thallium lead cerium bromide (TlPbCeBr₆) in P-31c by r2SCAN+U → electrons per atom (filled shells, Tl 6s) 2.0, band centre from the valence band top (filled shells, Tl 6s) -4.13 eV, electrons per atom (filled shells, Tl 6p) 0.7, electrons per atom (filled shells, Pb 6s) 2.0, band centre from the valence band top (filled shells, Pb 6s) -7.08 eV, electrons per atom (filled shells, Pb 6p) 1.3
karrooite (magnesium dititanate) in Cmcm, T = 300 K by r2SCAN → lattice thermal conductivity 9.8 W/(m K), isotopically pure lattice thermal conductivity 9.9 W/(m K), lattice thermal conductivity in 100 nm grains 5.8 W/(m K), lattice thermal diffusivity 3.7 mm²/s, isochoric heat capacity 2.67 MJ/(m³ K), heat capacity weighted anharmonic linewidth percent of frequency 2.9
Na4LiCo3O8 in C2/m by r2SCAN+U → net magnetic moment 0.00 μB/atom
Cs₂ZnPo₂ in Ibam by r2SCAN+rVV10 → distance to the next valence band 0.00 eV
CaIn2O4 in Fd-3m, F on O's site by HSE06 → transition level above valence band (+1/0) 3.51 eV, transition level below conduction band (+1/0) 0.05 eV
α-bismuth orthoarsenate, Mo_As, under the most favorable growth conditions for the defect by r2SCAN with HSE06 band edges → formation energy with Fermi level at valence band top (charge +1) -2.56 eV, formation energy with Fermi level at valence band top (charge -1) 3.87 eV, formation energy with Fermi level at valence band top (charge -2) 7.71 eV, formation energy with Fermi level at valence band top (charge -3) 11.63 eV
CuIn₂AsTe₂ in I-4m2 by r2SCAN+rVV10 → states at Fermi level with spin-orbit coupling 0.006 per eV per atom
KInC₂O₆ in R-3, ε_biax = +1.6% in the (0001) plane, all other strains zero by evGW0@r2SCAN → computed smallest direct gap 7.380 eV
LaSiO in R-3m by r2SCAN → onset of strong absorption (10 per μm) 1.772 eV, reflectance at 589 nm 35.05 %, refractive index at 589 nm 3.595, extinction coefficient at 589 nm 1.012, refractive index at 193 nm 1.827, extinction coefficient at 193 nm 1.696
As(0001)–monolayer PbI₂ interface by r2SCAN+rVV10 with HSE06 band edges (remark: this method failed a lab check: a barrier's change between two contacts, against spectra) → hole barrier 2.397 eV
δ-tungsten mononitride in P-6m2 by SevenNet-0 (machine-learned potential) → lowest optical phonon at the zone centre (negative if imaginary) 303.4 cm⁻¹
rock-salt indium(II) telluride, +1.2% strain applied along the [111] axis by PBEsol → computed band gap 0.00 eV; vs experiment: unstrained InTe (I4/mcm): band gap = 0.22 eV (polycrystal, optical absorption)
La-Rh-Al compound La₂Rh₃Al₉ in Cmcm by r2SCAN → mean Bader basin volume (La) 21.3 Å³, mean Bader basin volume (Rh) 32.3 Å³, mean Bader basin volume (Al) 11.7 Å³
Co-Sn compound Co₂Sn₃ in C2/c by r2SCAN → nearest neighbours (Co–Sn) 2.50 Å
SmCuS2 in P21/c by r2SCAN shifted to the HSE06 gap (remark: 4f levels left out) → computed onset above band gap 0.06 eV, onset of direct absorption at 10 per μm 2.83 eV, direct absorption at 589 nm 0.27 per μm, efficiency of an ideal solar cell 0.5 μm thick by direct absorption 18.6 %
ZnCo(PO₄)(OH) in P-1, T = 300 K by r2SCAN+U → frequency below which heat is carried in 100 nm grains (50%) 68 cm-1, frequency below which heat is carried in 100 nm grains (90%) 173 cm-1
Hf2GaN in P63/mmc by MS1 → volume 15.2 Å³/atom
elpasolite caesium silver indium chloride by r2SCAN+rVV10 → bulk over shear modulus 2.41, longitudinal sound speed 3.60 km/s, transverse sound speed 1.86 km/s, mean sound speed 2.08 km/s, Debye temperature 203 K, minimum lattice thermal conductivity 0.44 W/(m K)
Al2Ge2O7 in C2/c, Al on Ge's site by r2SCAN with HSE06 band edges → zero phonon line (electron capture at charge 0) 4.00 eV
Fe-Pd-Pt-Au compound FePdPtAu in P4mm by r2SCAN → mean Bader basin volume (Fe) 9.9 Å³, mean Bader basin volume (Pd) 16.0 Å³, mean Bader basin volume (Pt) 17.5 Å³, mean Bader basin volume (Au) 17.4 Å³
Ba-Rh-Pd-In compound BaRhPdIn₂ in P4/nmm by r2SCAN → electrons per atom (filled shells, In 5s) 1.3, band centre from the Fermi level (filled shells, In 5s) -5.64 eV, electrons per atom (filled shells, In 5p) 2.0, band centre from the Fermi level (filled shells, In 5p) -2.52 eV
TiOsTe in F-43m by QSGW → computed band gap 1.10 eV
In₀.₅Al₀.₄₃₇₅Ga₀.₀₆₂₅P/GaAs heterostructure (substrate: GaAs(001)) by HSE06+SOC → hole barrier from the first layer into the second -0.723 eV, computed first layer's gap 2.197 eV, computed second layer's gap 1.304 eV
Ag₂Al₂Te₃S in C2, N_S, under the most favorable growth conditions for the defect by r2SCAN+rVV10 with HSE06 band edges → formation energy with Fermi level in mid gap 1.94 eV